Computed values

With HSE06+SOC, we obtain for BaSrZnAs2 (space group Cmc21) an intrinsic Seebeck coefficient along the a axis at 600 K of -305 μV/K, an intrinsic Seebeck coefficient along the a axis at 900 K of -275 μV/K, an intrinsic Seebeck coefficient along the b axis at 900 K of 100 μV/K, an intrinsic Scc(600 K) of -381 μV/K and an intrinsic Scc(900 K) of -184 μV/K.
With r²SCAN+U+rVV10 shifted to the HSE06 gap, we obtain for Rb3Fe2I8 (space group P1) a computed blueshift of the absorption onset from the bandgap of 0.43 eV, an absorption threshold for vertical transitions at α = 10 μm⁻¹ of 2.54 eV, an absorption coefficient at 589 nm from direct transitions of 2.1 per μm and an ideal solar cell efficiency η (thickness L = 0.5 μm, direct absorption) of 21.0 %.
With DFT-r2SCAN, we obtain for Sc6InGa2 (space group Immm) a per-atom electron population of the occupied Sc(3d) states of 1.8, a centroid of the occupied Sc 3d PDOS (EF = 0) of -1.26 eV, a per-atom electron population of the occupied In(5s) states of 1.2, a centroid of the occupied In 5s PDOS (EF = 0) of -5.94 eV, a per-atom electron population of the occupied In(5p) states of 2.9 and a centroid of the occupied In 5p PDOS (EF = 0) of -2.05 eV.
Calculations on Mg3FePt4 (space group P4/mmm) with DFT-r2SCAN yield a magnitude of the Fe spin magnetic moment with spin-orbit coupling of 3.41 Bohr magnetons.
Calculations on Ca3WO6 (space group C2/m) with DFT-r2SCAN yield an electron effective mass of 1.40 m₀.
Calculations on Ag4SeF2 (space group I4/mmm) with HLE17 yield a directionally averaged hole effective mass (harmonic mean) of 1.181 m₀.
Calculations on pyrargyrite Ag3SbS3 with DFT-r2SCAN yield a mean atomic volume of 22.8 Å³ per atom. In experiments on it, the volume is 21.91 Å³/atom (diffraction).
With r²SCAN+rVV10, we obtain for Cs2NpSe3 (space group C2/m) a density-of-states mass of conduction electrons of 9.3 m₀, an effective conduction band density of states (300 K) of 7.2e+20 cm^-3, a spacing of the two lowest conduction bands in the spin channel of the CBM of 0.00 eV, a hole mass of 5.1 m₀, a mdh* of 6.1 m₀ and an effective valence band density of states (300 K) of 3.8e+20 cm^-3.